First-principles data

With r2SCAN+U+rVV10, we obtain for KNiRhBr6 in P312, trigonal a computed band gap Eg of 1.90 eV.

Calculations on ordered PbSe0.5Te0.5 in Imma, orthorhombic with HSE12 yield a computed band gap Eg of 0.71 eV. In experiments on PbSe0.5Te0.5 (alloy, Fm-3m), the band gap is 0.3 eV (300 K, optical gap).

With HISS, we obtain for ordered Mg0.75Hg0.25S0.5Se0.25Te0.25 in Cm, monoclinic a computed band gap Eg of 1.99 eV.

Calculations on AgCu2Bi4 in R-3m, rhombohedral (under 6 GPa pressure) with hybrid DFT (HSE06) yield a computed band gap Eg of 0.00 eV.

With DFT (r2SCAN), we obtain for LaY2Ni6 in P6/mmm, hexagonal a computed band gap Eg of 0.00 eV.

Calculations on CdSnO3 in R3c with DD-r2SCANH yield a computed band gap Eg of 3.41 eV. As measured, CdSnO3 (perovskite) has a band gap of 3.0 eV.

With hybrid DFT (HSE06), we obtain for RbBaYWO6 in F-43m a computed band gap Eg of 3.93 eV.

With DD-r2SCANH with spin-orbit coupling, we obtain for Sr2GaSbS5 in Pnma, orthorhombic a computed band gap Eg of 3.14 eV.

With DFT (r2SCAN), we obtain for SrCo3Si7 in R-3c, rhombohedral a computed band gap Eg of 0.00 eV.

Calculations on Mg5Y in P2/m, monoclinic with HSE03 yield a computed band gap Eg of 0.00 eV.

With HLE17, we obtain for WS2 in P-6m2, hexagonal (ε_biax = -0.75% in the (0001) plane) a computed band gap Eg of 1.51 eV. As measured, WS2 (P-6m2) has a band gap of 2.38 eV (film, 1 layer, 300 K, scanning tunnelling spectroscopy).

Calculations on Ba2CaSe3 in P-3m1 with hybrid DFT (HSE06) yield a computed band gap Eg of 2.70 eV.